Simulation summary

formula	space group	system	expt.	functional	remark	result
PdMg	P4/mmm, tetragonal	-	-	GGA-PBEsol	without LO-TO splitting	highest-frequency Γ mode without LO–TO splitting 258 cm⁻¹
ThPd5	P-62m, hexagonal	-	-	PBEsol with the coupling to phonons	-	electronic specific heat coefficient γ 5.46 mJ/(mol K²)
Tl2BiIBr4	Pnma, orthorhombic	-	-	r²SCAN+rVV10	-	minimum optical vibrational frequency 18 cm⁻¹; highest vibrational frequency 160 cm⁻¹
ZrTe2	P-3m1	sheet, 1 layer	-	PBE+D3(BJ)	-	cleavage energy Ecl 0.6 J/m2
beta-Sn	-	-	resistivity = 11.5 μΩ cm (body-centred tetragonal, 298 K)	r²SCAN	-	electrical resistivity at 300 K 11 uOhm cm
AlI5	P6_3/mcm, hexagonal	-	-	r²SCAN	-	smallest principal value of ħω_p 0.63 eV; solar absorptance of a flat surface 68 %; −ε1/ε2 at 633 nm 0.00; R at 633 nm 37 %; luminous transmittance in daylight (10 nm film) 92 %
Li4SnS4	P4_2/nmc, tetragonal	-	-	TASK	-	calculated Eg^dir − Eg (TASK) 0.00 eV
Sb2Se3	Pnma, orthorhombic	freestanding sheet, number of layers: 1	-	PBEsol+D3	-	cleavage energy Ecl 0.7 J/m2
InGa3	Pmmn	-	-	r²SCAN	-	calculated density 6.52 g cm⁻³; cohesive energy Ec 2.65 eV atom⁻¹; electronic DOS g(EF) 0.38 per eV per atom
anatase HfO2	-	-	HfO2 (P21/c): volume = 11.53 Å³/atom (diffraction)	PET-OMAD-S (machine-learned potential)	-	mean atomic volume 14 A^3/atom
Ba2InSbSe5	Cmc2_1, orthorhombic	-	volume = 29.56 Å³/atom (153 K, diffraction)	r²SCAN	-	mean atomic volume 31 A^3/atom
SiBr3	C2/m	-	-	HSE	-	calculated minimum direct energy gap 5.126 eV
LiAu2Al	Fm-3m, cubic	-	-	GGA-PBEsol	-	C44 66.44 GPa; Poisson's ratio νH in the Hill approximation 0.348; longitudinal wave speed cL in a polycrystal 3.735 km s⁻¹; polycrystalline transverse sound velocity 1.804 km s⁻¹; elastic Debye temperature θD 245.3 K
NiAs-type PtSn	P6_3/mmc, hexagonal	-3.6% biaxial strain parallel to (0001)	-	GGA-PBEsol	-	density of electronic states g(E) within roughly 0.2 eV on either side of the Fermi level 0.421 states/eV per atom; avg. Fermi velocity vF 8.186 10⁵ m/s; direction-averaged Drude plasma frequency 7.164 eV; Drude plasma frequency for light polarized in the basal plane 7.695 eV; ħω_p,c 5.960 eV; orientation-averaged ρλ product 10.19 10⁻¹⁶ Ω m²
W2IrB2	Cmmm, orthorhombic	-	-	r²SCAN	-	elastic shear modulus 168 GPa; Young's modulus (Y) 433 GPa
LaAlGe	I4_1md, tetragonal	-	-	r²SCAN	-	calculated density 5.60 g cm⁻³; cohesive energy Ec 4.60 eV atom⁻¹; electronic DOS g(EF) 0.121 per eV per atom